formula  symmetry  system  theory  result  observed
La4PtGa12  Im-3m  -  DFT (r2SCAN)  CIE 1976 lightness 86; color coordinate a* -3; CIELAB b* 3; CIELAB chroma 4  -
2H delafossite AlCuO2  -  -3% uniaxial strain along [1-100]  MS-B86bl  average volume per atom 10.0 A^3/atom  unstrained AlCuO2 (P63/mmc): volume 9.99 Å³/atom (diffraction)
cubic perovskite MnKCl3  -  -  hybrid DFT (HSE06)  largest magnitude of the magnetisation integrated over one Mn-centred atomic sphere 4.45 Bohr magnetons  MnKCl3 (β, Pnma): ordered moment 3.78 μB (for Mn, spiral magnetic structure)
hafnium tin selenide HfSn2Se6  P-31m, no. 162  2D slab, 2 layers  HSE06+D3  average nearest-neighbor distance ⟨d_NN⟩ 2.692 Å; z_max − z_min of the atomic positions 9.584 Å; avg. interlayer spacing 6.456 Å  -
zinc vanadium oxide ZnVO3  P-1, no. 2  -  r2SCAN+U  elastic constant C11 337 GPa; elastic constant C12 145 GPa; elastic constant C13 97.3 GPa; elastic constant C22 244 GPa; elastic constant C23 71.8 GPa; elastic constant C33 216 GPa  -
Mn2B2Si  Cmmm, no. 65  -  DFT (r2SCAN)  d_max from Si to its first coordination shell 2.193 Å  -
thorium protactinium carbide Th3PaC4  R-3m, no. 166  spin-orbit: if heavy  the Boltzmann equation for a metal (r2SCAN, scaled by Ziman's formula, with PBEsol's spin-orbit correction)  phonon-limited resistivity at 77 K from the Ziman formula (r2SCAN, including any spin-orbit correction) 5.68 micro-ohm cm  -
SrAg2Te2  I4/mmm  -  DFT-PBEsol  bulk modulus 50 GPa  -